First-principles data

Experimentally, CdP2 (Pna21) has a volume of 23.07 Å³/atom (diffraction) and a density of 4.19 g/cm³ (α, single crystal, directly measured density). Experimentally, CdP2 (P43212) has a heat capacity of 68.19 J/(mol K) (300 K). We ran DFT (r2SCAN) on CdP2 [Pna21] and found that its 300 K volume is 23.59 Å^3/atom, its crystal density (300 K) is 4.09 g/cm^3, its static bulk modulus is 62 GPa, its bulk modulus K at T = 0 K is 61 GPa, its bulk modulus K at T = 300 K is 60 GPa and its heat capacity C_p at 300 K is 66.0 J/(mol K).
As measured, SrAg2Ge2 (I4/mmm) has a volume of 21.49 Å³/atom (diffraction). When SrAg2Ge2 [I4/mmm] is calculated with DFT (r2SCAN), the 300 K volume is 21.88 Å^3/atom, the crystal density (300 K) is 6.81 g/cm^3, the static bulk modulus is 69 GPa, the bulk modulus K at T = 0 K is 67 GPa, the bulk modulus K at T = 300 K is 64 GPa and the heat capacity C_p at 300 K is 126.0 J/(mol K).
When ordered ZnTe0.5Se0.5 [I-42d] is calculated with r²SCAN+rVV10, the 300 K volume is 25.34 Å^3/atom, the crystal density (300 K) is 5.53 g/cm^3, the static bulk modulus is 59 GPa, the bulk modulus K at T = 0 K is 59 GPa, the bulk modulus K at T = 300 K is 58 GPa and the heat capacity C_p at 300 K is 48.0 J/(mol K).
When ScBO3 (R-3c) is measured, the volume is 9.93 Å³/atom (diffraction), the density is 3.45 g/cm³ (calcite type) and the bulk modulus is 166 GPa (synchrotron powder XRD in a diamond anvil cell at room temperature). When calcite-type ScBO3 is calculated with DFT (r2SCAN), the 300 K volume is 10.12 Å^3/atom, the crystal density (300 K) is 3.41 g/cm^3, the static bulk modulus is 170 GPa, the bulk modulus K at T = 0 K is 166 GPa, the bulk modulus K at T = 300 K is 164 GPa and the heat capacity C_p at 300 K is 79.0 J/(mol K).
We ran r²SCAN+U on La7Mo7O30 [R-3] and found that its 300 K volume is 13.29 Å^3/atom, its crystal density (300 K) is 6.03 g/cm^3, its static bulk modulus is 114 GPa, its bulk modulus K at T = 0 K is 112 GPa, its bulk modulus K at T = 300 K is 109 GPa and its heat capacity C_p at 300 K is 854 J/(mol K).
Experimentally, MnGa2Se4 (I-4) has a volume of 24.76 Å³/atom (diffraction) and a bulk modulus of 44 GPa (low-pressure tetragonal phase, high-pressure X-ray diffraction). When defect chalcopyrite MnGa2Se4 is calculated with DFT (r2SCAN), the 300 K volume is 25.40 Å^3/atom, the crystal density (300 K) is 4.77 g/cm^3, the static bulk modulus is 39 GPa, the bulk modulus K at T = 0 K is 38 GPa, the bulk modulus K at T = 300 K is 38 GPa and the heat capacity C_p at 300 K is 165.9 J/(mol K).
When AgZnGaS3 [Cm] is calculated with DFT (r2SCAN), the 300 K volume is 21.05 Å^3/atom, the crystal density (300 K) is 4.46 g/cm^3, the static bulk modulus is 71 GPa, the bulk modulus K at T = 0 K is 70 GPa, the bulk modulus K at T = 300 K is 69 GPa and the heat capacity C_p at 300 K is 136.8 J/(mol K).
When Hf2ZrN2 [R-3m] is calculated with DFT (r2SCAN), the 300 K volume is 14.19 Å^3/atom, the crystal density (300 K) is 11.15 g/cm^3, the static bulk modulus is 216 GPa, the bulk modulus K at T = 0 K is 212 GPa, the bulk modulus K at T = 300 K is 210 GPa and the heat capacity C_p at 300 K is 106.0 J/(mol K).